monoclinic ordered Cd0.25Zn0.75Se (Cm, monoclinic) by PBEsol → formation energy -0.62 eV/atom
Heusler MgNi2In by PBEsol (remark: without LO-TO splitting) → highest zone-center phonon frequency 288 cm-1
Ni(001) slab, d_slab = 8.7 Å by PBEsol → work function 5.05 eV; vs experiment: work function 5.22 eV ((001) face)
cubic Sr (Fm-3m, cubic) by SevenNet-l3i5 (machine-learned potential) → bulk modulus 10 GPa; vs experiment: bulk modulus 12 GPa
orthorhombic La3GaN (Cmcm, orthorhombic) by r2SCAN → net magnetic moment 0.17 μB/atom
MnP-type NiSi (Pnma, orthorhombic) by PBE → volume 12.2 Å³/atom; vs experiment: volume 12.09 Å³/atom (diffraction)
WRuSi (F-43m) by PBEsol → volume 16.0 Å³/atom
cubic CaCu (Pm-3m, cubic) by r2SCAN → density 3.91 g/cm³, energy above competing phases 119 meV/atom, cohesive energy 2.98 eV/atom, states at Fermi level 0.74 per eV per atom; vs experiment: CaCu (α, Pnma): density 3.52 g/cm³ (X-ray diffraction)
hexagonal TaMoTe2Se2 (P-6m2, hexagonal) by r2SCAN+rVV10 → formation energy -0.62 eV/atom
orthorhombic InThF7 (Pmmm, orthorhombic) by PBEsol, harmonic → lowest optical phonon at Γ (negative if imaginary) by PBEsol 35 cm⁻¹, highest phonon at Γ without the LO shift by PBEsol 611 cm⁻¹, lowest phonon among the waves that double the cell (negative if imaginary) by PBEsol -76 cm⁻¹, most imaginary phonon (negative, or 0 if there is none) by PBEsol -76 cm⁻¹, top of the phonon spectrum by PBEsol 651 cm⁻¹
TlMgBrCl2 (P4/mbm) by HSE06 → calculated band gap 4.34 eV
tetragonal La4Si3 (I4/mmm, tetragonal) by r2SCAN → calculated band gap 0.00 eV
tetragonal HoTlIn6 (P4/mmm, tetragonal) by a learned potential, Reuss's bound at 300 K, on a structure that the potential relaxed and DFT didn't → Reuss bulk modulus at 300 K by a learned potential 43.5 GPa
cubic ZrAg2Zn (Fm-3m, cubic) by r2SCAN+rVV10 → formation energy -0.09 eV/atom
trigonal TiSSe (P3m1, trigonal), 2D sheet, thickness 1 layer by LDA → cleavage energy 0.31 J/m2
rhombohedral Cs4HgP2 (R-3m, rhombohedral) by HSE06 → calculated least direct gap 1.80 eV
hexagonal HgO, +0.75% [1-100] uniaxial strain by HSE06@PBE → calculated smallest direct gap 2.377 eV
rhombohedral HfZrO2Se2 (R3, rhombohedral) by r2SCAN with independent particles and HSE06's gap → electronic permittivity by independent particles 7.41, Abbe number 13.9, spread of the onset of absorption between polarisations 0.00 eV, limiting solar efficiency of a film 500 nm thick 1.2 %, absorption coefficient at 589 nm 0.00 per μm
silver subfluoride (Ag2F) (P-3m1) by PBEsol → lowest optical phonon at the zone centre (negative if imaginary) 80.81 cm⁻¹, resistivity from phonons at 300 K (in the basal plane) 10.17 μΩ cm, resistivity from phonons at 300 K (along c) 54.99 μΩ cm, electron-phonon coupling constant λ 0.270, electrons' mean free path at 300 K 16.86 nm; vs experiment: resistivity 90.9 μΩ cm (in the basal plane, 295 K, conductivity, along metallic layers)
monoclinic HfTiAs2Br2 (Pm, monoclinic), 2D sheet, 2-layer by MACE-MPA-0+D3(BJ) (machine-learned potential) → cleavage energy 0.52 J/m2
ThHf3O8 (P-42m) by r2SCAN → net magnetic moment 0.00 μB/atom
willemite-II Si3N4 (I-43d, cubic) by GFN1-xTB (tight binding) (remark: doubtful) → hole mass (harmonic mean over directions) 2.251 m_e
hexagonal HfZr2NbN4 (P-6m2, hexagonal) by PBEsol → lattice constant a 3.097 Å, lattice constant c 10.90 Å, density 9.347 g/cm³, mean distance to the nearest neighbour 2.232 Å
Zn4Ga (P-3m1) by r2SCAN → calculated band gap 0.00 eV
Ta2TiC3 (I4/mmm) by PBE → density of states within about 0.2 eV of the Fermi level 0.320 states/eV per atom
BaPtSe (Cmcm) by r2SCAN, on the structure from HSE06 → electronic permittivity in r2SCAN 8.95
tetragonal Ca2CoH5 (I4mm, tetragonal), gap: HSE06, wavelength: 589, thickness: 500 by r2SCAN with independent particles and HSE06's gap, at long wavelengths → long-wave refractive index by independent particles 2.46, long-wave birefringence by independent particles 0.395
cubic RbB6 (Pm-3m, cubic) by r2SCAN → volume 11.1 Å³/atom
PON (Ima2) by HSE06, on the structure from PBEsol, of the electrons alone, at long wavelengths → refractive index in HSE06 1.697, birefringence in HSE06 0.217
orthorhombic ZrTa2Tc2Os (Cmmm, orthorhombic) by phonons alone in PBEsol, at 300 K → mean free path of electrons at 300 K 38.9 nm
H3C-Si-Si-CH3 dimer structure (ε = −0.5%) by r2SCAN ΔSCF with a full core hole → Si 2p shift of the right atom 0.28 eV
full-Heusler LiPd2Ge, -2% [001] uniaxial strain by PET-MAD-S 1.6 (machine-learned potential) → volume 13.7 Å³/atom